DFT results

Nb9Se in C2/m | r2SCAN+rVV10 | ΔE vs. competing phases: 37 meV/atom | density of states at the Fermi energy: 0.81 per eV per atom
chromium antimonate in I41md | DFT (PBE) | average volume per atom: 11.2 Å3/atom
SrPt3B in Fd-3m, spin polarisation off | r2SCAN meta-GGA | calculated E_g: 0.00 eV
K3Cu4Se4 in Amm2 | r2SCAN+rVV10 | average volume per atom: 22.8 Å3/atom
TaCo2Al in P4/mmm | DFT (PBEsol) | average volume per atom: 12.5 Å3/atom
K2PtBi2 in Cmcm | r2SCAN+rVV10 | solar-weighted absorptance of a planar surface: 62 %
Th2Tc3Al in P63/mmc | r2SCAN meta-GGA | volumetric mass density: 11.13 g/cm^3 | ΔE vs. competing phases: 54 meV/atom | cohesive energy (E_coh): 5.98 eV/atom | density of states at the Fermi energy: 1.01 per eV per atom
LuAlB4 in Cmmm | r2SCAN meta-GGA | volumetric mass density: 6.95 g/cm^3 | ΔE vs. competing phases: -39 meV/atom | cohesive energy (E_coh): 5.98 eV/atom | density of states at the Fermi energy: 0.11 per eV per atom
PdAl5 in I4/mcm | r2SCAN meta-GGA | volumetric mass density: 3.98 g/cm^3 | ΔE vs. competing phases: 30 meV/atom | cohesive energy (E_coh): 3.98 eV/atom | density of states at the Fermi energy: 0.20 per eV per atom
La2ScIn in P4/mmm | r2SCAN meta-GGA | magnetization M: 0.00 μ_B/atom
rock-salt tin monotelluride in Fm-3m, under an applied pressure of 6 GPa | DFT (PBE) | longitudinal wave speed c_L in a polycrystal: 3.998 km s⁻¹ | v_t (polycrystal): 2.201 km s⁻¹ | elastic-constant Debye temperature T_D: 237.2 K [observed: SnTe (Fm-3m) at ambient pressure: longitudinal speed of sound = 3.23 km/s (298 K), transverse speed of sound = 1750 m/s (ultrasonic pulse echo); SnTe (cubic NaCl, Fm-3m) at ambient pressure: Debye temperature = 175 K (calorimetric, three-dimensional Debye fit, 50 K to room temperature)]
PtS in P42/mmc | GFN1-xTB (tight binding) (remark: doubtful: it relaxed to a cell whose proportions differ from the given one's by over 8%) | average volume per atom: 18.6 Å3/atom [observed: volume = 18.36 Å³/atom (diffraction)]
lutecium in P63/mmc, ε_biax = +1% in the (0001) plane | DFT (PBE) | lowest optical phonon frequency at Γ (imaginary shown as negative): 70.06 cm^-1
CaZn2P2 in P-3m1, -1% strain applied along the [0001] axis | RPBE+D3 | calculated minimum direct energy gap: 1.089 eV
BaCaSn2O6 in P4/mmm, on the lattice of BaPbSn2O6 | r2SCAN meta-GGA (remark: doubtful) | hole conductivity effective mass (directional harmonic mean): 1.698 m_0
copper indium selenide in R-3m | DFT (PBEsol) (remark: doubtful: the gap is so narrow that the bands may be crossed or inverted) | calculated E_g: 0.11 eV [observed: CuInSe2 (phase not stated): band gap = 1.04 eV (77 K, electroreflectance)]
TaVH4 in P3m1 | r2SCAN meta-GGA | average volume per atom: 7.0 Å3/atom
LaCuSb2 in Cmcm | r2SCAN+rVV10 | ΔE_f: -0.74 eV/atom
NbTa in Pm-3m, on the lattice of NbW | r2SCAN meta-GGA | near-Fermi-level density of states (DOS, window half-width ≈ 0.2 eV): 1.309 states/eV per atom | Fermi-surface average of v_F: 5.939 10⁵ m/s | Drude plasma energy ħω_p averaged over directions: 9.731 eV | directionally averaged resistivity–mean free path product: 3.852 10⁻¹⁶ Ω m²
dimolybdenum pentoxide in C2/c | HSE06 hybrid DFT | calculated E_g: 1.19 eV
MnS3 in P21/m | DFT (PBE) | volumetric mass density: 2.82 g/cm^3 | ΔE vs. competing phases: 89 meV/atom | cohesive energy (E_coh): 3.61 eV/atom | density of states at the Fermi energy: 0.47 per eV per atom
Cs2TeS2 in Cmc21 | r2SCAN+rVV10 (remark: without LO-TO splitting) | top zone-centre optical mode: 344 cm^-1
orthorhombic rhenium(IV) oxide | r2SCAN meta-GGA | average volume per atom: 10.4 Å3/atom [observed: volume = 10.41 Å³/atom (diffraction)]
barium carbonate in P4bm | HSE06 hybrid DFT | ΔE_f: -2.26 eV/atom [observed: BaCO3 (Pnma): formation enthalpy = -1216 kJ/mol (298 K)]
AlB2-type niobium diboride | isotropic Eliashberg theory in PBEsol | superconducting transition temperature from isotropic Eliashberg theory: 8.6 K [observed: superconducting temperature = 5.2 K (AlB2 type)]
metaarsenious acid in Pc | r2SCAN+D4 | calculated E_g: 4.67 eV
lanthanum oxide fluoride in P-43m | r2SCAN meta-GGA | average volume per atom: 16.0 Å3/atom [observed: LaOF (R-3m): volume = 15.96 Å³/atom (diffraction)]
B32 lithium aluminide, under an applied pressure of 15 GPa | DFT (PBEsol) | Fermi-surface average of v_F: 5.125 10⁵ m/s | Drude plasma energy ħω_p averaged over directions: 2.930 eV | directionally averaged resistivity–mean free path product: 31.06 10⁻¹⁶ Ω m²
ZrIn3 in I4/mmm | the RPA on formation and cohesion (on PBEsol's orbitals) (remark: from hcp Zr and fcc In) | ACFDT-RPA formation energy: -0.31 eV/atom
B2 VRu in Pm-3m | DFT (PBE) | maximum on-site magnetic moment: 0.57 Bohr magnetons | magnetic polarization J: 0.25 T | absolute DOS spin polarization at E_F: 48 % | energy of the lowest non-ferromagnetic order relative to the ferromagnetic state: 5 meV per magnetic atom
Ti2GeN in P63/mmc | r2SCAN meta-GGA | volumetric mass density: 5.94 g/cm^3 | cohesive energy (E_coh): 5.81 eV/atom | density of states at the Fermi energy: 0.49 per eV per atom
Li2MgTiO4 in Aem2 | r2SCAN meta-GGA | volumetric mass density: 3.54 g/cm^3 | cohesive energy (E_coh): 5.49 eV/atom